TaNi2Te2Se in P21/m, No. 11; r2SCAN+rVV10; bulk modulus B 35 GPa
Ba2HfZrO6 (barium hafnium zirconium oxide) in P4/mmm, No. 123, -0.8% biaxial strain in the (001) plane; PET-OMat-S (machine-learned potential); average volume per atom 14.8 Å³ per atom
La5Ag4Zn intermetallic in P4/mmm, No. 123; r²SCAN; bulk modulus B 54 GPa
Ag3Al2V3O12 (silver aluminum vanadium oxide) in Ia-3d, No. 230; HSE06; theoretical Eg^dir 3.47 eV; theoretical energy gap including spin-orbit interaction 3.40 eV
Sr3PtAg intermetallic in P21/c, No. 14; r²SCAN; Sr 4d projected DOS at the Fermi level (states/eV per Sr atom) 0.52; Pt 5d projected DOS at the Fermi level (states/eV per Pt atom) 0.098; Ag 4d projected DOS at the Fermi level (states/eV per Ag atom) 0.021
ordered zinc blende In0.5Ga0.5As, interstitial platinum (Pt_i) diffusion, net charge 0; HSE06; energy barrier for three-dimensional migration 0.62 eV
famatinite Cu3SbS4 in I-42m, +2% uniaxial strain along [100], other dimensions held; SevenNet-l3i5 (machine-learned potential) (remark: without LO-TO splitting); top zone-centre optical mode 294 cm⁻¹; vs experiment: Cu3SbS4 (I-42m): highest zone-centre phonon = 340 cm⁻¹ (nanostructure, micro-Raman)
RaPuO4 (radium plutonium oxide) in Pbcm, No. 57; r2SCAN+U; theoretical Eg 1.16 eV
GaSI in Pca21, No. 29; r2SCAN+rVV10; crystal density 4.18 g cm⁻³; energy relative to competing phases -15 meV atom⁻¹; crystal binding energy relative to isolated atoms 3.23 eV per atom; vs experiment: GaSI (phase not stated): density = 3.74 g/cm³
CuPd2Te6 (copper palladium telluride) in P-31m, No. 162; r2SCAN+rVV10; worst-axis resistivity scaling figure of merit ρ0 × λ 13.6 ×10⁻¹⁶ Ω m²
Sr2CuO2I2 in I4/mmm, No. 139, at 300 K; r2SCAN+rVV10; median heat-carrier speed in the most thermally conductive direction 1.8 km/s; median τ of heat-carrying phonons along the κ_max direction 9.2 ps
ZrTa3C3Si in R3m; MACE-MPA-0 (machine-learned potential); average volume per atom 13.1 Å³ per atom
NbPd6Pt2 intermetallic in C2/m, No. 12; r²SCAN; average volume of niobium atoms by Bader partitioning 11.9 Å³; average volume of palladium atoms by Bader partitioning 15.0 Å³; average volume of platinum atoms by Bader partitioning 17.3 Å³
CaCu5Ga7 intermetallic in Imm2, No. 44; r²SCAN; reflectivity at 450 nm 68 %; reflectivity at 550 nm 71 %; reflectivity at 633 nm 70 %; reflectivity at 650 nm 70 %
KGaZrBr6 (potassium gallium zirconium bromide) in P-31c, No. 163; r2SCAN+rVV10; average volume per atom 34.5 Å³ per atom
Al7Ge13Si4Te8 in P3m1, No. 156; optB86b-vdW; average volume per atom 26.6 Å³ per atom